DFT results

crystal & symmetry & case & functional & remark & result & measured \\
\hline
Cs2Te3 & No. 36 & - & r2SCAN, harmonic & - & ω_upper/ω_lower of the lowest phonon gap (r2SCAN, 1 if none) 1.65; r2SCAN zero-point vibrational energy 12.5 meV atom⁻¹; r2SCAN vibrational entropy at 298 K 286.5 J/(mol K) & - \\
Ca3Ir4Si4 & No. 217 & - & DFT-r2SCAN & - & molar heat capacity at constant volume at 50 K 68 J/(mol K); molar heat capacity at constant volume at 100 K 148 J/(mol K); molar heat capacity at constant volume at 200 K 221 J/(mol K); molar heat capacity at constant volume at 298 K 246 J/(mol K); molar heat capacity at constant volume at 600 K 266 J/(mol K); molar heat capacity at constant volume at 1000 K 272 J/(mol K) & - \\
Mg5Ir2Cu & No. 55 & - & DFT-r2SCAN & - & ΔE_hull 100 meV atom⁻¹; atomisation energy per atom 3.56 eV per atom; Fermi-level density of states 0.37 per eV per atom; unrenormalized Sommerfeld coefficient γ0 6.88 mJ/(mol K²); mass per unit volume 7.40 g/cm³; formation enthalpy with spin-orbit coupling -0.204 eV per atom & - \\
ScCoZn & Imma & -2% biaxial strain in the (100) plane & PBEsol+DMFT & - & coefficient of the T-linear term in the electronic heat capacity 5.781 mJ/(mol K²) & - \\
Y2IrAgGa4 & Amm2 & - & DFT-r2SCAN & - & ΔE_hull 42 meV atom⁻¹; atomisation energy per atom 4.37 eV per atom; Fermi-level density of states 0.38 per eV per atom; unrenormalized Sommerfeld coefficient γ0 7.20 mJ/(mol K²); mass per unit volume 8.46 g/cm³; formation enthalpy with spin-orbit coupling -0.673 eV per atom & - \\
AgMnCr4S8 & F-43m & - & DFT-r2SCAN & - & molar heat capacity at constant volume at 50 K 57 J/(mol K); molar heat capacity at constant volume at 100 K 161 J/(mol K); molar heat capacity at constant volume at 200 K 274 J/(mol K); molar heat capacity at constant volume at 298 K 312 J/(mol K); molar heat capacity at constant volume at 600 K 339 J/(mol K); molar heat capacity at constant volume at 1000 K 346 J/(mol K) & - \\
CeAsSe & Pnma & - & DFT-r2SCAN & - & ΔE_hull 0.0 meV atom⁻¹; atomisation energy per atom 4.84 eV per atom; Fermi-level density of states 0.29 per eV per atom; unrenormalized Sommerfeld coefficient γ0 2.07 mJ/(mol K²); mass per unit volume 6.51 g/cm³ & - \\
NiZn2 & No. 63 & - & DFT-r2SCAN & - & ΔE_hull 31 meV atom⁻¹; atomisation energy per atom 2.72 eV per atom; Fermi-level density of states 0.29 per eV per atom; unrenormalized Sommerfeld coefficient γ0 2.07 mJ/(mol K²); mass per unit volume 8.56 g/cm³ & - \\
tetragonal tungsten bronze Sr3Nb5O15 & - & - & DFT-r2SCAN & - & ΔE_hull 31 meV atom⁻¹; atomisation energy per atom 6.58 eV per atom; Fermi-level density of states 0.11 per eV per atom; unrenormalized Sommerfeld coefficient γ0 6.0 mJ/(mol K²); mass per unit volume 5.24 g/cm³ & - \\
BeO & No. 223 & - & DFT-PBEsol & - & frequency of the lowest Γ-point optical mode (negative values denote imaginary frequencies) 323.1 1/cm; αV/3 (300 K) 3.835 ×10⁻⁶ K⁻¹; thermodynamic Grüneisen parameter γth at 300 K 0.751; Cp at 300 K 26.94 J/(mol K); S(298.15 K) 16.350 J/(mol K) & BeO (P63mc): linear thermal expansion coefficient 5.5 10⁻⁶/K (polycrystal, 293 K), heat capacity 24.92 J/(mol K), standard entropy 14.14 J/(mol K) (298.15 K); BeO (bromellite, P63mc): Grüneisen parameter 1.27 (298 K) \\
Ba3B6O11(OH)2 & No. 7 & - & DFT-r2SCAN & - & 50 K vibrational entropy 36 J/(mol K); 100 K vibrational entropy 106 J/(mol K); 200 K vibrational entropy 238 J/(mol K); 298 K vibrational entropy 353 J/(mol K); 600 K vibrational entropy 636 J/(mol K); 1000 K vibrational entropy 898 J/(mol K) & - \\
TiNi4Al5 & No. 123 & - & DFT-r2SCAN & - & ΔE_hull 11 meV atom⁻¹; atomisation energy per atom 4.76 eV per atom; Fermi-level density of states 0.48 per eV per atom; unrenormalized Sommerfeld coefficient γ0 11.3 mJ/(mol K²); mass per unit volume 5.51 g/cm³ & - \\
V2MoSe6 & No. 12 & - & PBEsol+DMFT & - & coefficient of the T-linear term in the electronic heat capacity 9.045 mJ/(mol K²) & - \\
TaNi2Al3 & No. 123 & - & PBEsol+DMFT & - & coefficient of the T-linear term in the electronic heat capacity 5.184 mJ/(mol K²) & - \\
Sc2InSe & No. 194 & - & PBEsol, harmonic, at constant volume & - & constant-volume heat capacity at 298 K (PBEsol, harmonic approximation) 94.0 J/(mol K) & - \\
BaSr2Ga2Al3 & No. 194 & - & DFT-r2SCAN & - & ΔE_hull 0.0 meV atom⁻¹; atomisation energy per atom 3.21 eV per atom; Fermi-level density of states 0.35 per eV per atom; unrenormalized Sommerfeld coefficient γ0 6.48 mJ/(mol K²); mass per unit volume 4.23 g/cm³ & - \\
Fe2S3N & No. 6 & - & PBEsol+DMFT & - & coefficient of the T-linear term in the electronic heat capacity 42.078 mJ/(mol K²) & - \\
Ag2MnSbS4 & Pmn21 & - & DFT-r2SCAN & - & ΔE_hull 83 meV atom⁻¹; atomisation energy per atom 3.28 eV per atom; Fermi-level density of states 0.07 per eV per atom; unrenormalized Sommerfeld coefficient γ0 1.28 mJ/(mol K²); mass per unit volume 4.54 g/cm³; formation enthalpy with spin-orbit coupling -0.361 eV per atom & - \\
HfNbCAs & No. 187 & - & DFT-r2SCAN & - & ΔE_hull 12 meV atom⁻¹; atomisation energy per atom 6.76 eV per atom; Fermi-level density of states 0.20 per eV per atom; unrenormalized Sommerfeld coefficient γ0 1.88 mJ/(mol K²); mass per unit volume 9.93 g/cm³; formation enthalpy with spin-orbit coupling -0.945 eV per atom & - \\
V6CrGa & No. 200 & - & DFT-r2SCAN & - & ΔE_hull 32 meV atom⁻¹; atomisation energy per atom 4.41 eV per atom; Fermi-level density of states 0.76 per eV per atom; unrenormalized Sommerfeld coefficient γ0 14.24 mJ/(mol K²); mass per unit volume 6.71 g/cm³ & - \\
Ti2Ni9Ru & No. 123 & - & DFT-r2SCAN & - & ΔE_hull 75 meV atom⁻¹; atomisation energy per atom 5.03 eV per atom; Fermi-level density of states 0.38 per eV per atom; unrenormalized Sommerfeld coefficient γ0 10.9 mJ/(mol K²); mass per unit volume 8.74 g/cm³ & - \\
Sr2AgPtO6 & No. 14 & - & DFT-r2SCAN & - & molar heat capacity at constant volume at 50 K 47 J/(mol K); molar heat capacity at constant volume at 100 K 107 J/(mol K); molar heat capacity at constant volume at 200 K 178 J/(mol K); molar heat capacity at constant volume at 298 K 210 J/(mol K); molar heat capacity at constant volume at 600 K 238 J/(mol K); molar heat capacity at constant volume at 1000 K 245 J/(mol K) & - \\
amorphous Fe81B10C9 & - & - & DFT-r2SCAN & a learned potential made the glass & phonon entropy at 300 K 2.98 k_B per atom; zero-point energy 48.5 meV atom⁻¹ & - \\
ScCo2ZnGe2 & No. 164 & - & PBEsol+DMFT & - & coefficient of the T-linear term in the electronic heat capacity 10.254 mJ/(mol K²) & - \\
Ba2Sr3InAl5 & P-6m2 & - & DFT-r2SCAN & - & ΔE_hull 0.0 meV atom⁻¹; atomisation energy per atom 3.06 eV per atom; Fermi-level density of states 0.67 per eV per atom; unrenormalized Sommerfeld coefficient γ0 17.3 mJ/(mol K²); mass per unit volume 3.88 g/cm³ & - \\
ilmenite-type NiMnO3 & - & - & r2SCAN+U & - & molar heat capacity at constant volume at 50 K 5.5 J/(mol K); molar heat capacity at constant volume at 100 K 25.5 J/(mol K); molar heat capacity at constant volume at 200 K 65.5 J/(mol K); molar heat capacity at constant volume at 298 K 89.0 J/(mol K); molar heat capacity at constant volume at 600 K 114.0 J/(mol K); molar heat capacity at constant volume at 1000 K 120.5 J/(mol K) & - \\
LaRuZn11 & No. 12 & - & DFT-r2SCAN & - & ΔE_hull 48 meV atom⁻¹; atomisation energy per atom 2.25 eV per atom; Fermi-level density of states 0.36 per eV per atom; unrenormalized Sommerfeld coefficient γ0 10.9 mJ/(mol K²); mass per unit volume 7.76 g/cm³ & - \\
Ni5Cu3 & No. 166 & - & DFT-r2SCAN & - & ΔE_hull 49 meV atom⁻¹; atomisation energy per atom 4.32 eV per atom; Fermi-level density of states 0.90 per eV per atom; unrenormalized Sommerfeld coefficient γ0 16.88 mJ/(mol K²); mass per unit volume 9.31 g/cm³ & - \\
FePd3Cu2 & Cmmm & - & DFT-r2SCAN & - & ΔE_hull 6 meV atom⁻¹; atomisation energy per atom 4.28 eV per atom; Fermi-level density of states 0.47 per eV per atom; unrenormalized Sommerfeld coefficient γ0 6.60 mJ/(mol K²); mass per unit volume 10.34 g/cm³ & - \\
SnIrS4 & C2/m & - & PET-MAD, harmonic, at constant volume, on a structure that the potential relaxed and DFT didn't & - & MLIP harmonic CV(298 K) 135.0 J/(mol K) & - \\
BaLaSn & No. 139 & - & DFT-r2SCAN & - & ΔE_hull 30 meV atom⁻¹; atomisation energy per atom 3.80 eV per atom; Fermi-level density of states 0.50 per eV per atom; unrenormalized Sommerfeld coefficient γ0 3.51 mJ/(mol K²); mass per unit volume 5.41 g/cm³; formation enthalpy with spin-orbit coupling -0.727 eV per atom & - \\
La2Ag6Al9 & No. 191 & - & DFT-r2SCAN & - & ΔE_hull 101 meV atom⁻¹; atomisation energy per atom 3.58 eV per atom; Fermi-level density of states 0.30 per eV per atom; unrenormalized Sommerfeld coefficient γ0 12.1 mJ/(mol K²); mass per unit volume 5.51 g/cm³ & - \\